[r²SCAN+U] U2Ba2O7 [Imma, orthorhombic]: E above hull = 0.0 meV/atom, density = 7.50 g/cc
[r²SCAN+rVV10] PbCaLi2Br6 [R3, rhombohedral]: E above hull = 25 meV/atom, E_coh = 3.42 eV atom⁻¹, density = 4.38 g/cc, energy of formation including the spin-orbit interaction = -1.645 eV atom⁻¹
[r2SCAN] W2BiErO9 [Pnma, orthorhombic] (remark: 4f levels left out): E above hull = 2 meV/atom, density = 8.36 g/cc, energy of formation including the spin-orbit interaction = -2.473 eV atom⁻¹
[r²SCAN+rVV10] ThTe2I2 [C2/m, monoclinic]: E above hull = 0.0 meV/atom, E_coh = 4.02 eV atom⁻¹, density = 6.14 g/cc, energy of formation including the spin-orbit interaction = -1.156 eV atom⁻¹
[r²SCAN+U] PuNiLaO6 [P-31c, trigonal]: E above hull = 99 meV/atom, density = 6.98 g/cc
[r²SCAN+rVV10] ReLiCl6 [C2/m, monoclinic]: E above hull = 27 meV/atom, E_coh = 3.33 eV atom⁻¹, density = 3.54 g/cc, energy of formation including the spin-orbit interaction = -1.146 eV atom⁻¹
[r2SCAN] ZnP4O11 [P2_1/c, monoclinic]: E above hull = 0.0 meV/atom, E_coh = 5.07 eV atom⁻¹, density = 2.92 g/cc
[r²SCAN+rVV10] PbSeO3 [P21/m]: E above hull = 0.0 meV/atom, E_coh = 4.03 eV atom⁻¹, density = 7.14 g/cc, energy of formation including the spin-orbit interaction = -1.092 eV atom⁻¹ [expt.: density 7.12 g/cm³ (molybdomenite, calculated from X-ray cell), formation enthalpy -1.104 eV/atom (298 K)]
[r²SCAN+U] TiSrRbF6 [Imma, orthorhombic]: E above hull = 47 meV/atom, density = 3.62 g/cc
[r²SCAN+rVV10] Y2SrSe4 [Cmcm, orthorhombic]: E above hull = 13 meV/atom, E_coh = 5.33 eV atom⁻¹, density = 4.99 g/cc [expt.: Y2SrSe4 (CaFe2O4 type, Pnma): density 5 g/cm³ (X-ray density)]
[r²SCAN+rVV10] NaCd2Cl5 [Cmcm]: E above hull = 60 meV/atom, E_coh = 2.84 eV atom⁻¹, density = 3.29 g/cc
[r²SCAN+rVV10] C12H12N4 [C2/c, monoclinic]: E above hull = 211 meV/atom, E_coh = 4.99 eV atom⁻¹, density = 1.43 g/cc
[r2SCAN] double perovskite RuYSr2O6: E above hull = 0.0 meV/atom, E_coh = 5.84 eV atom⁻¹, density = 5.60 g/cc
[r2SCAN] Mg2Na3F7 [I4/mmm, tetragonal]: E above hull = 54 meV/atom, E_coh = 4.43 eV atom⁻¹, density = 2.86 g/cc
[r2SCAN] SrPtP2O8 [C2/c, monoclinic]: E above hull = 0.0 meV/atom, E_coh = 5.29 eV atom⁻¹, density = 5.11 g/cc, energy of formation including the spin-orbit interaction = -2.221 eV atom⁻¹
[r²SCAN+U] V2Sc2O7 [P-1, triclinic]: E above hull = 17 meV/atom, density = 3.60 g/cc
[r2SCAN] PuLa3Rb4O8 [R-3m, rhombohedral]: E above hull = 5 meV/atom, E_coh = 5.33 eV atom⁻¹, density = 6.03 g/cc, energy of formation including the spin-orbit interaction = -2.783 eV atom⁻¹
[r²SCAN+U] Na6Cu9P8O32 [P-1, triclinic]: E above hull = 0.0 meV/atom, density = 3.90 g/cc
[r²SCAN+U] WCr3Li2O8 [Cc, monoclinic]: E above hull = 19 meV/atom, density = 5.69 g/cc
[r²SCAN+rVV10] Sc2ErTl3Se6 [C2/m, monoclinic] (remark: 4f levels left out): E above hull = 4 meV/atom, density = 7.05 g/cc, energy of formation including the spin-orbit interaction = -1.470 eV atom⁻¹
[r²SCAN+U] GaFeF5 [C2/m, monoclinic]: E above hull = 27 meV/atom, density = 4.18 g/cc
[r2SCAN] NaPdIO6 [P-31c]: E above hull = 0.0 meV/atom, E_coh = 3.31 eV atom⁻¹, density = 5.01 g/cc, energy of formation including the spin-orbit interaction = -0.697 eV atom⁻¹
[r2SCAN] TlCd2NpO6 [R3]: E above hull = 138 meV/atom, E_coh = 4.33 eV atom⁻¹, density = 8.13 g/cc, energy of formation including the spin-orbit interaction = -1.788 eV atom⁻¹
[r2SCAN] RuCaO4F [C2/m, monoclinic]: E above hull = 152 meV/atom, E_coh = 4.77 eV atom⁻¹, density = 3.18 g/cc
[r²SCAN+rVV10] FrK3I4 [P2/c]: E above hull = 30 meV/atom, density = 3.72 g/cc, energy of formation including the spin-orbit interaction = -1.663 eV atom⁻¹
[r2SCAN] RuAs4 [P-1]: E above hull = 30 meV/atom, E_coh = 3.80 eV atom⁻¹, density = 6.99 g/cc
[r2SCAN] Ba4GeN4 [P-1, triclinic]: E above hull = 44 meV/atom, E_coh = 4.12 eV atom⁻¹, density = 6.01 g/cc
[r²SCAN+rVV10] C34H31NO2 [P1, triclinic]: E above hull = 160 meV/atom, E_coh = 5.14 eV atom⁻¹, density = 1.35 g/cc
[r²SCAN+rVV10] TlCdCl3 [Pnma]: E above hull = 0.0 meV/atom, E_coh = 2.90 eV atom⁻¹, density = 5.46 g/cc, energy of formation including the spin-orbit interaction = -1.342 eV atom⁻¹ [expt.: TlCdCl3 (phase not stated): density 5.31 g/cm³]
[r²SCAN+U] VMgAgCl6 [P-31c, trigonal]: E above hull = 8 meV/atom, density = 3.23 g/cc
[r²SCAN+rVV10] Cs4NaCuO2Se [P4/mmm]: E above hull = 66 meV/atom, E_coh = 3.06 eV atom⁻¹, density = 4.19 g/cc
[r2SCAN] TaLiO3 [P4mm, tetragonal]: E above hull = 93 meV/atom, E_coh = 6.46 eV atom⁻¹, density = 6.35 g/cc, energy of formation including the spin-orbit interaction = -2.850 eV atom⁻¹ [expt.: TaLiO3 (R3c): density 7.454 g/cm³; TaLiO3 (rhombohedral, R3c): formation enthalpy -2.935 eV/atom (powder, 298 K, oxide melt solution calorimetry with thermochemical cycle)]